Compound	Symmetry	System	Method	Remark	Result	expt.
hcp Re	#194	-	r2SCAN	-	volume 14.7 Å³ per atom	volume 14.71 Å³/atom (diffraction)
KSn2I5	#69	Al_Sn center, 1 in 8	PBEsol	-	substitution energy 0.96 eV	-
Sb–Se glass (44 at.% Sb and 56 at.% Se)	-	-	r²SCAN+rVV10	a learned potential made the glass; this method failed its lab check; its conductivities tend to be low	Allen-Feldman thermal conductivity at 300 K 0.175 W/(m K); thermal diffusivity at 300 K 0.134 mm²/s	-
LaTaPt2Sn2	#31	recoil-free γ-ray resonance absorption by tin-119	r2SCAN	-	mean isomer shift against CaSnO3 or SnO2 1.66 mm/s	-
CdGe11Se12	#26	-	HSE06	-	calculated band gap 0.48 eV	-
Ta3RuPt2	#51	-	r2SCAN	-	states at the Fermi level per eV per atom of its element (Ta 5d) 1.03; states at the Fermi level per eV per atom of its element (Ru 4d) 0.80; states at the Fermi level per eV per atom of its element (Pt 5d) 0.32	-
Pd	-	-0.75% biaxial strain in the (111) plane	r2SCAN	-	resistivity times mean free path, ρλ (in the basal plane) 4.178 10⁻¹⁶ Ω m²; resistivity times mean free path, ρλ (along c) 4.882 10⁻¹⁶ Ω m²; energy relative to the unstrained cell 1.272 meV/atom; mean in-plane stress, positive in tension -2.045 GPa	-
Li5Ti8O16	#1	-	r2SCAN	-	energy of formation -3.03 eV per atom	-
Na4BaCl6	#63	-	r²SCAN+rVV10	-	electron mass (along a) 0.51 m_e; electron mass (along b) 0.98 m_e	-
La(HCO2)3	R3m	-	r2SCAN	signs depend on the cell's orientation	piezoelectric stress coefficient (e15) -0.17 C/m²; piezoelectric stress coefficient (e22) 0.20 C/m²; piezoelectric stress coefficient (e31) -0.07 C/m²; piezoelectric stress coefficient (e33) -0.34 C/m²	-
ThRuAsN	#129	-	r2SCAN	-	electrons per atom (filled shells, Th 6d) 1.9; band centre from the Fermi level (filled shells, Th 6d) -3.34 eV; electrons per atom (filled shells, Th 5f) 0.6; band centre from the Fermi level (filled shells, Th 5f) -2.17 eV; electrons per atom (filled shells, Ru 4d) 7.5; band centre from the Fermi level (filled shells, Ru 4d) -2.30 eV	-
Ti3Cu4 on Ge(110)	-	-	r²SCAN with HSE06 band edges	this method failed its lab check	electron barrier 0.47 eV; hole barrier 0.18 eV	-
Mn12N5	P-31m	-	r2SCAN	metallic, and in good metals electrons carry most of the heat	bulk over shear modulus 1.22; longitudinal sound speed 5.70 km/s; transverse sound speed 3.57 km/s; mean sound speed 3.93 km/s; Debye temperature 518 K; minimum lattice thermal conductivity 1.4 W/(m K)	-
P-3m1 ZrTe2(0001) deposited on I41/amd BaCu2O2(100)	-	-	r²SCAN+rVV10	this method failed a lab check: work of separation	work of separation 0.623 J/m²	-
Mg2ScAu	#99	-	r2SCAN	doubtful	mean Fermi velocity 5.986 10⁵ m/s	-
Ag2TiTeO6	#146	-	HSE06	-	calculated band gap 2.45 eV	-
Ga4As3P	P-43m	P 2p core level, reference: CoP, in space group 62	r2SCAN	-	binding energy from the valence band top 128.21 eV; binding energy shift -1.29 eV; initial state part of the shift -1.67 eV; screening part of the shift 0.37 eV	-
Cd2ZrF8·6H2O	#15	-	r²SCAN+rVV10	-	shear modulus 17.5 GPa; Young's modulus 47.2 GPa; Poisson ratio 0.34; density 3.52 g/cm³; hydrostatic bulk modulus 50.2 GPa; universal anisotropy index 0.26	density 3.3 g/cm³
HfZr2N	#36	-	r2SCAN	-	mean Bader charge (Hf) 0.54 e; mean Bader charge (Zr) 0.76 e; mean Bader charge (N) -1.97 e	-
Ni2H	#164	(10-10) facet, 10.9 Å film	HSE12s	-	density of states within about 0.2 eV of the Fermi level 0.092 states/eV per atom; spin polarisation near the Fermi level 13.13 %; largest spin moment on one atom 0.974 μB	-
Cs3Ce2ScTe6	#12	-	r²SCAN+rVV10 shifted to the HSE06 gap	-	refractive index at long wavelengths 2.29; electronic permittivity 5.25; refractive index at 589 nm 2.43; birefringence at long wavelengths 0.104; birefringence at 589 nm 0.146; onset of direct absorption at 1 per μm 3.48 eV	-
Sr3ZnNb2O9	#164	-	r²SCAN + SOC	-	valence spin splitting 0.00 meV; valence spin splitting coefficient α 0.00 eV Å; conduction spin splitting 0.00 meV; conduction spin splitting coefficient α 0.00 eV Å	-
Mg2SnS4	P4122	-	r2SCAN	-	nearest neighbours (Mg–S) 2.44 Å; nearest neighbours (Sn–S) 2.51 Å	-
rhombohedral double perovskite Sr2CrOsO6	-	-	r²SCAN+U	-	rms displacement along one axis at 298 K (Sr) 0.079 Å; rms displacement along one axis at 298 K (Cr) 0.053 Å; rms displacement along one axis at 298 K (Os) 0.047 Å; rms displacement along one axis at 298 K (O) 0.088 Å	-
CrRh6Ag	P4/mmm	-	r2SCAN	-	volume 14.0 Å³ per atom	-
ordered Ge0.25Si0.75O2	#154	-	r²SCAN with HSE06 band edges	only lower bounds	p type limit above valence band 0.63 eV	-
Cs2Se5	#19	-	HSE06	-	calculated band gap 1.72 eV	-
ScSbS	#129	-	r2SCAN	-	resistivity at 300 K 14.8 μΩ cm	-
LaMg2Ru	Pnma	-	r2SCAN	-	permittivity at 633 nm (ε1) 4.6; permittivity at 633 nm (ε2) 19	-
Co3Ag2Ni3	#156	-	PET-OMat-S (machine-learned potential)	-	elastic constant C44 35.06 GPa; Poisson's ratio (Hill average) 0.344; longitudinal speed of sound in a polycrystal 4.950 km/s; transverse speed of sound in a polycrystal 2.413 km/s; elastic Debye temperature 346.4 K	-
Sm2O2S	P-3m1	-	r2SCAN	-	quadrupole coupling size (S) 2.15 MHz; highest NQR line (S) 1.08 MHz	-
SrAg9Al2	#141	-	r2SCAN	-	width of hyperbolic range 0.00 eV; mean interband ε2 from 800 to 2500 nm 59	-